Computed values

Formula, Space group, Theory, Remark, Result, experimental value
BiCaGaO5, C2/c, DFT (r2SCAN), -, first-order pressure coefficient of the electronic gap 65.7 meV/GPa; theoretical dE_g/d ln V -5.89 eV; theoretical rate of change of the minimum vertical gap with the natural logarithm of volume -5.89 eV; bulk modulus B 89.7 GPa, -
Se3SnZr, C2/m, r2SCAN+rVV10, -, first-order pressure coefficient of the electronic gap -107 meV/GPa; theoretical dE_g/d ln V 2.99 eV; theoretical rate of change of the minimum vertical gap with the natural logarithm of volume 2.26 eV; bulk modulus B 28.0 GPa, -
GeO9PPr3, P21/c, DFT (r2SCAN), 4f levels left out, first-order pressure coefficient of the electronic gap 47.2 meV/GPa; theoretical dE_g/d ln V -4.96 eV; theoretical rate of change of the minimum vertical gap with the natural logarithm of volume -4.31 eV; bulk modulus B 105 GPa, -
C11H15N5S, P-1, r2SCAN+rVV10, -, first-order pressure coefficient of the electronic gap -120 meV/GPa; theoretical dE_g/d ln V 1.62 eV; theoretical rate of change of the minimum vertical gap with the natural logarithm of volume 1.48 eV; bulk modulus B 13.5 GPa, -
KNaLaTaO5, P4/nmm, DFT (r2SCAN), -, first-order pressure coefficient of the electronic gap 4.0 meV/GPa; theoretical dE_g/d ln V -0.31 eV; theoretical rate of change of the minimum vertical gap with the natural logarithm of volume -1.02 eV; bulk modulus B 78.1 GPa, -
BaF8Mg2, C2/m, DFT (r2SCAN), -, first-order pressure coefficient of the electronic gap 13.6 meV/GPa; theoretical dE_g/d ln V -1.04 eV; theoretical rate of change of the minimum vertical gap with the natural logarithm of volume -1.13 eV; bulk modulus B 76.2 GPa, -
Ba2Ca2P2Se, I4/mmm, r2SCAN+rVV10, -, first-order pressure coefficient of the electronic gap -53.4 meV/GPa; theoretical dE_g/d ln V 2.16 eV; theoretical rate of change of the minimum vertical gap with the natural logarithm of volume 1.69 eV; bulk modulus B 40.5 GPa, -
CuMn2O6, P-31m, r2SCAN+U+rVV10, -, first-order pressure coefficient of the electronic gap -38.5 meV/GPa; theoretical dE_g/d ln V 1.59 eV; theoretical rate of change of the minimum vertical gap with the natural logarithm of volume 1.62 eV; logarithmic volume derivative of the magnetic moment 0.12; bulk modulus B 41.3 GPa, -
HgO2, Pbca, r2SCAN+rVV10, -, first-order pressure coefficient of the electronic gap -74.7 meV/GPa; theoretical dE_g/d ln V 3.46 eV; theoretical rate of change of the minimum vertical gap with the natural logarithm of volume 3.43 eV; bulk modulus B 46.3 GPa, -
CaSn2Te3, Immm, r2SCAN+rVV10, -, first-order pressure coefficient of the electronic gap -53.5 meV/GPa; theoretical dE_g/d ln V 2.40 eV; theoretical rate of change of the minimum vertical gap with the natural logarithm of volume 2.50 eV; bulk modulus B 44.9 GPa, -
orthorhombic LaO3Ti, -, r2SCAN+U, -, first-order pressure coefficient of the electronic gap -23.9 meV/GPa; theoretical dE_g/d ln V 3.94 eV; theoretical rate of change of the minimum vertical gap with the natural logarithm of volume 3.17 eV; logarithmic volume derivative of the magnetic moment 0.43; bulk modulus B 165 GPa, -
O4PtZn2, Imma, DFT (r2SCAN), -, first-order pressure coefficient of the electronic gap 4.4 meV/GPa; theoretical dE_g/d ln V -0.74 eV; theoretical rate of change of the minimum vertical gap with the natural logarithm of volume -2.03 eV; bulk modulus B 169 GPa, -
CoFe3O16P4, Pm, r2SCAN+U, -, first-order pressure coefficient of the electronic gap -19.4 meV/GPa; theoretical dE_g/d ln V 1.17 eV; theoretical rate of change of the minimum vertical gap with the natural logarithm of volume 0.50 eV; logarithmic volume derivative of the magnetic moment 0.05; bulk modulus B 60.2 GPa, -
Ag2Sc2TiS6, P-31m, DFT (r2SCAN), -, first-order pressure coefficient of the electronic gap -43.0 meV/GPa; theoretical dE_g/d ln V 2.89 eV; theoretical rate of change of the minimum vertical gap with the natural logarithm of volume 2.48 eV; bulk modulus B 67.2 GPa, -
GeO6Te2, P21/c, DFT (r2SCAN), -, first-order pressure coefficient of the electronic gap -76.4 meV/GPa; theoretical dE_g/d ln V 2.71 eV; theoretical rate of change of the minimum vertical gap with the natural logarithm of volume 1.28 eV; bulk modulus B 35.5 GPa, -
BiSb3Te6, R3m, r2SCAN+rVV10, -, first-order pressure coefficient of the electronic gap -142 meV/GPa; theoretical dE_g/d ln V 3.96 eV; theoretical rate of change of the minimum vertical gap with the natural logarithm of volume 3.96 eV; bulk modulus B 27.9 GPa, "BiSb3Te6 (alloy, R-3m): bulk modulus 39 GPa (ultrasonic pulse-echo)"